Simulation summary

As measured, BaS (Fm-3m) at ambient pressure has a heat capacity of 49.4 J/(mol K) (298.15 K, evaluated compilation) and a refractive index of 2.16 (at 590 nm). As measured, BaS (cubic, Fm-3m) at ambient pressure has a linear thermal expansion coefficient of 12 10⁻⁶/K (298 to 1273 K) and a standard entropy of 78.2 J/(mol K) (298 K). As measured, BaS (rock-salt, Fm-3m) at ambient pressure has an electronic permittivity of 4.64. According to DFT (PBEsol), B1 BaS (under an applied pressure of 0.5 GPa) has an average high-frequency dielectric constant of 5.027, an average linear thermal expansion coefficient at 300 K of 12.10 ×10⁻⁶ K⁻¹, a mode-averaged Grüneisen parameter at T = 300 K of 1.399, a molar heat capacity at constant pressure and 300 K of 48.74 J/(mol K), an entropy (298.15 K) of 78.30 J/(mol K) and a n_∞ (orientational average) of 2.242. According to DFT (PBEsol), ordered Cs₀.₂₅Rb₀.₇₅I (Pm3̄m, #221) has an average high-frequency dielectric constant of 2.864, an average linear thermal expansion coefficient at 300 K of 40.98 ×10⁻⁶ K⁻¹, a mode-averaged Grüneisen parameter at T = 300 K of 1.620, a molar heat capacity at constant pressure and 300 K of 52.54 J/(mol K), an entropy (298.15 K) of 121.16 J/(mol K) and a n_∞ (orientational average) of 1.692. At the DFT (PBEsol) level, Rb₂O₆IBr (R3m, #160) shows an average high-frequency dielectric constant of 3.389, an average linear thermal expansion coefficient at 300 K of 48.58 ×10⁻⁶ K⁻¹, a mode-averaged Grüneisen parameter at T = 300 K of 1.668, a molar heat capacity at constant pressure and 300 K of 221.0 J/(mol K), an entropy (298.15 K) of 316.7 J/(mol K) and a n_∞ (orientational average) of 1.841. At the DFT (PBEsol) level, Rb₆TeSe₂ (Immm, #71) shows an average high-frequency dielectric constant of 3.459, an average linear thermal expansion coefficient at 300 K of 28.60 ×10⁻⁶ K⁻¹, a mode-averaged Grüneisen parameter at T = 300 K of 1.347, a molar heat capacity at constant pressure and 300 K of 229.77 J/(mol K), an entropy (298.15 K) of 479.16 J/(mol K) and a n_∞ (orientational average) of 1.860.